Calculated properties

Interstitial H in Cu2CdGeTeS3 [Cm] was studied in r²SCAN with HSE06 band edges, where its transition level above valence band (+1/0) equals 0.86 eV and its transition level below conduction band (+1/0) equals 0.34 eV. Within r²SCAN+SOC, SrCaNI [No. 164] (-1% biaxial strain parallel to (0001)) is found to have a volume of 24.5 Å³ per atom. Within DFT-r2SCAN, Ti₃GeO [No. 63] is found to have an elongation of the equilibrium shape of 1.34, a flatness of the equilibrium shape of 1.08, a share of the equilibrium shape on its main form of face of 57 %, a mean surface energy of the equilibrium shape of 1.66 J/m², a formation energy of a 5 nm particle of -1.357 eV per atom and a sphericity of the equilibrium shape of 0.89. Within DFT-HSE06, Co₂NiSi₂ [No. 51] is found to have a computed band gap of 0.00 eV. As measured, Mg2GeSe4 (orthorhombic, Pnma) at ambient pressure has a band gap of 2.02 eV (single crystal). Within PBE0, Mg₂GeSe₄ [No. 227] (P = 1.5 GPa) is found to have a computed band gap of 0.93 eV. Rb₂TlGaCl₆ [No. 123] was studied in rev-vdW-DF2, where its energy of formation equals -1.48 eV per atom. Tl₆TeO₆ (112̄0) [No. 148] (terminated by Tl over O, from the bulk band edges) was studied in DFT-HSE06, where its surface electron affinity equals 2.54 eV. Within MACE-MPA-0 (machine-learned potential), Sr₂Ni₂SiGe₅ [No. 38] (remark: without LO-TO splitting) is found to have a top optical phonon of 289 cm⁻¹. Within r²SCAN and r²SCAN+rVV10, KF·2H₂O [No. 26] is found to have a static permittivity of 4.0. Within DFT-r2SCAN, La₃Sn₇ [No. 65] is found to have a plasma energy of 3.5 eV, a root mean square Fermi speed of 0.55 ×10⁶ m/s, a states of both spins at Fermi level of 0.44 per eV per atom, an electron phonon coupling lambda of 0.97, a transport electron phonon coupling of 1.00 and a phonon energy below which half of the transport coupling lies of 4.5 meV. Within DFT-r2SCAN, NiIr₅ [No. 38] is found to have a states at Fermi level with spin-orbit coupling of 1.06 per eV per atom and a cohesive energy with spin-orbit coupling of 6.02 eV/atom. Na₃NiH₅ [No. 63] was studied in DFT-HSE06, where its computed band gap equals 1.62 eV. Within DFT-r2SCAN, SrCa₂Pd₈Pt [No. 166] is found to have an interband ε2 (3 eV) of 9.3 and an interband ε2 (5 eV) of 5.0. Within r²SCAN+U and HSE06, CaAgFeF6 [P42nm] is found to have a static permittivity of 7.0. K2SI3Br3 [Fmm2] (+2.4% biaxial strain in the (001) plane) was studied in DFT-r2SCAN, where its computed band gap equals 0.77 eV. Within DFT-HSE06, Ba₃B₆O₁₁F₂ (101̄) [No. 4] (terminated by O over Ba, O and B, from the bulk band edges) is found to have a surface ionization energy of 6.48 eV. CuHf₃N₄ [No. 221] was studied in PET-OMAD-S (machine-learned potential), where its longitudinal speed of sound in a polycrystal equals 5.962 km/s, its transverse speed of sound in a polycrystal equals 3.568 km/s and its elastic Debye temperature equals 529.3 K. K₂Ca(CO₃)₂ [No. 166] (at 300 kelvin) was studied in DFT-r2SCAN, where its isochoric heat capacity equals 2.06 MJ/(m³ K). Within r²SCAN+rVV10 and r²SCAN, kesterite Ag₂ZnSnTe₄ (remark: signs depend on the cell's orientation) is found to have a piezoelectric strain coefficient (d14) of -4.9 pC/N, a piezoelectric strain coefficient (d15) of -0.1 pC/N, a piezoelectric strain coefficient (d31) of -0.6 pC/N and a piezoelectric strain coefficient (d36) of -1.5 pC/N. Na2B2Se7 [C2/c] was studied in DFT-r2SCAN, where its energy above hull equals 0.0 meV/atom, its cohesive energy equals 3.44 eV/atom and its density equals 3.90 g/cm³. Ag₃SF [No. 146] was studied in DFT-r2SCAN, where its powder d equals 22.2 pm/V, its largest d with pump and harmonic polarised alike equals 33.7 pm/V and its Miller ratio equals 0.134 pm/V. Experimentally, unstrained Ni3Al (cubic Cu3Au type (L1_2), Pm-3m) has an ordered moment of 0.075 μB (for Ni, magnetisation). L12 Ni₃Al (ε_[001] = +2%, uniaxial) was studied in WC, where its density of states within about 0.2 eV of the Fermi level equals 1.090 states/eV per atom, its mean Fermi velocity equals 2.152 10⁵ m/s, its spin polarisation near the Fermi level equals -17.55 % and its largest spin moment on one atom equals 0.144 μB. Within DFT-PBEsol, TiSiO₄ [No. 82] (ε_biax = +3% in the (001) plane, all other strains zero) (remark: doubtful) is found to have a shortest distance from O to its first shell of neighbours of 1.653 Å. Within r²SCAN+U, Sr₈MgMn₆O₂₀ [No. 1] is found to have a field gradient Vzz (Mg) of -2.44 ×10²¹ V/m², a field gradient's asymmetry (Mg) of 0.88, a quadrupole coupling size (Mg) of 11.7 MHz and a highest NQR line (Mg) of 3.17 MHz. La2InSn8 [P4/mmm] was studied in DFT-r2SCAN, where its states at the Fermi level per eV per atom of its element (La 5d) equals 0.52, its states at the Fermi level per eV per atom of its element (La 4f) equals 0.16, its states at the Fermi level per eV per atom of its element (In 5s) equals 0.16, its states at the Fermi level per eV per atom of its element (In 5p) equals 0.22, its states at the Fermi level per eV per atom of its element (Sn 5s) equals 0.063 and its states at the Fermi level per eV per atom of its element (Sn 5p) equals 0.42. C₂H₂CuN₃ [No. 2] was studied in r²SCAN+rVV10, where its hole mass (at 22° from [1−11]) equals 2.2 m_e and its hole mass (at 22° from [1−1−1]) equals 2.4 m_e. the cubic antiperovskite Ca₃PN (110)/tetragonal CuGaSe₂ (110) interface was studied in r²SCAN+rVV10, where its work of separation equals 1.10 J/m² and its shortest distance across equals 1.85 Å. CsGa₇ [No. 166] was studied in r²SCAN + spin-orbit coupling (remark: The undoped crystal's own electrons and holes change the coefficient by 10 μV/K or more up to 10²⁰ per cm³ at 300 K, up to 10²⁰ at 600 K and up to 10²⁰ at 900 K, and the second set's often at heavier doping and lower temperature too. Those values, of which some even have their sign reversed, hang on the overlap, and on giving electrons and holes the same relaxation time. r2SCAN can close a real gap. HSE06 gives these bands no gap), where its undoped conductivity over relaxation time (a, 300 K) equals 180 ×10¹⁸ per Ω m s, its undoped conductivity over relaxation time (a, 600 K) equals 170 ×10¹⁸ per Ω m s, its undoped conductivity over relaxation time (a, 900 K) equals 160 ×10¹⁸ per Ω m s, its undoped conductivity over relaxation time (c, 300 K) equals 21 ×10¹⁸ per Ω m s, its undoped conductivity over relaxation time (c, 600 K) equals 18 ×10¹⁸ per Ω m s and its undoped conductivity over relaxation time (c, 900 K) equals 16 ×10¹⁸ per Ω m s. Within DFT-r2SCAN, Zr₂PdAl (110) [No. 123] (4.2 Å thin film) is found to have a mean distance to the nearest neighbour of 2.767 Å, a distance between the film's outermost nuclei of 2.252 Å and a shortest distance between two atoms of 2.758 Å. Within PET-MAD-S 1.6 (machine-learned potential), CdLuAsS [No. 160] is found to have a lowest optical phonon at the zone centre (negative if imaginary) of 33.58 cm⁻¹. Within HSE06 + spin-orbit coupling, the interface of InₓGa₁₋ₓAs (x = 0.3125) with InₓGa₁₋ₓAs (x = 0.125) (substrate: GaAs(001)) is found to have an electron barrier from the first layer into the second of 0.140 eV, a hole barrier from the first layer into the second of 0.0709 eV, a computed first layer's gap of 0.878 eV and a computed second layer's gap of 1.09 eV. Hole-type charge carriers in Li₂TaNbO₆ [No. 99] was studied in r²SCAN + spin-orbit coupling, where its Seebeck coefficient at 300 K (doping 1e+18 per cm³) equals 725 μV/K, its Seebeck coefficient at 300 K (doping 1e+19 per cm³) equals 527 μV/K, its Seebeck coefficient at 300 K (doping 1e+20 per cm³) equals 328 μV/K and its Seebeck coefficient at 300 K (doping 1e+21 per cm³) equals 133 μV/K.